{"formula": "rock-salt hafnium(III) nitride", "sg": "Fm-3m", "case": "at 4.5 GPa", "xc": "DFT (r2SCAN)", "electronic density of states near the Fermi level (within about 0.2 eV) [states/eV per atom]": 0.294, "average band velocity magnitude at EF [10⁵ m/s]": 11.22, "direction-averaged Drude plasma frequency [eV]": 9.454, "product of resistivity and electron mean free path, averaged over directions [10⁻¹⁶ Ω m²]": 6.513, "experiment": "HfN (Fm-3m): plasma energy 8.09 eV (film, 295 K, Drude-Lorentz fit to published optical spectra)"}
{"formula": "alpha-caesium chloride", "case": "at 3 GPa", "xc": "DFT (PBEsol)", "K0 [GPa]": 34, "experiment": "CsCl (Pm-3m): bulk modulus 18.2 GPa (isothermal, zero pressure)"}
{"formula": "LuCdGe", "sg": "P63mc", "xc": "DFT (PBEsol)", "lowest Γ-point phonon frequency excluding acoustic modes (imaginary reported as negative) [1/cm]": 29.41}
{"formula": "cubic rubidium tetrahydridoborate", "sg": "F-43m", "xc": "DFT (r2SCAN)", "volume [A^3/atom]": 13.9}
{"formula": "BeSbF5", "sg": "Pnma", "xc": "r2SCAN+rVV10", "volume [A^3/atom]": 14.3}
{"formula": "wurtzite boron monophosphide", "case": "+2% biaxial strain in the (0001) plane", "xc": "PBE+D3", "lowest Γ-point phonon frequency excluding acoustic modes (imaginary reported as negative) [1/cm]": 210.5}
{"formula": "Hf2Ti2CN3", "sg": "Pmm2", "xc": "MACE-MPA-0 (machine-learned potential)", "lowest Γ-point phonon frequency excluding acoustic modes (imaginary reported as negative) [1/cm]": 116.5}
{"formula": "Ba2PbWO6", "sg": "P21/c", "xc": "DFT (r2SCAN)", "D_calc [g cm⁻³]": 7.82, "energy relative to the most stable decomposition products [meV atom⁻¹]": 61, "E_coh [eV atom⁻¹]": 5.74}
{"formula": "Ga3AsO6", "sg": "P-3", "xc": "r2SCAN+D4", "D_calc [g cm⁻³]": 5.57, "energy relative to the most stable decomposition products [meV atom⁻¹]": 33}
{"formula": "Cs2NaLaAs2", "sg": "Ibam", "xc": "DFT (r2SCAN)", "net magnetic moment μ [μB per atom]": 0.00}
{"formula": "CsAuO2", "sg": "I41/amd", "xc": "DFT (r2SCAN)", "net magnetic moment μ [μB per atom]": 0.00}
{"formula": "zinc silicon nitride (ZnSiN2)", "sg": "R3m", "xc": "SevenNet-l3i5+D3(BJ) (machine-learned potential)", "formation energy per atom [eV atom⁻¹]": -0.62}
{"formula": "AgTe2I", "sg": "C2", "xc": "r2SCAN+rVV10", "D_calc [g cm⁻³]": 5.72, "energy relative to the most stable decomposition products [meV atom⁻¹]": 74, "E_coh [eV atom⁻¹]": 2.48}
{"formula": "MoNiSi", "sg": "Pnma", "xc": "DFT (r2SCAN)", "shear modulus [GPa]": 100.8, "E [GPa]": 266}
{"formula": "scheelite lanthanum orthoniobate", "case": "(001)-oriented surface, 5.9 Å film", "xc": "DFT (PBE)", "surface formation energy [J/m2]": 0.59}
{"formula": "TaMoN2", "sg": "Pmm2", "xc": "PET-OMat-S (machine-learned potential)", "lowest Γ-point phonon frequency excluding acoustic modes (imaginary reported as negative) [1/cm]": 172.3}
{"formula": "digallium trisulfide (Ga2S3)", "sg": "Imm2", "xc": "DFT (PBEsol)", "volume [A^3/atom]": 21.4, "experiment": "Ga2S3 (Cc): volume 21.34 Å³/atom (294 K, diffraction)"}
{"formula": "Gd3CuO6", "sg": "P-1", "xc": "DFT (r2SCAN)", "formation energy per atom [eV atom⁻¹]": -2.97}
{"formula": "Rb9Te10", "sg": "P2/m", "xc": "r2SCAN+rVV10", "remark": "the magnetic order is undecided", "net magnetic moment μ [μB per atom]": 0.04}
{"formula": "NiPtAl3", "sg": "P-3m1", "xc": "a learned potential, at 300 K with vibrations, on a structure that the potential relaxed and DFT didn't", "volume at 300 K from a machine-learned potential including vibrational effects [A^3/atom]": 14.89}
{"formula": "Hg2AsOF5", "sg": "Pm", "xc": "hybrid DFT (HSE06)", "calculated smallest direct gap [eV]": 3.49}
{"formula": "Cd3Mg3S4Se2", "sg": "P3m1", "xc": "DFT (PBEsol)", "volume [A^3/atom]": 24.9}
{"formula": "columbium (Nb)", "sg": "Im-3m", "case": "(211)-oriented surface", "xc": "DFT (PBE)", "surface formation energy [J/m2]": 2.37, "experiment": "Nb (Im-3m): mean surface energy 2.1 J/m² (high temperature, printed temperature unit doubtful)"}
{"formula": "Mn2VO5", "sg": "C2/c", "xc": "r2SCAN+U", "D_calc [g cm⁻³]": 4.06, "energy relative to the most stable decomposition products [meV atom⁻¹]": 35}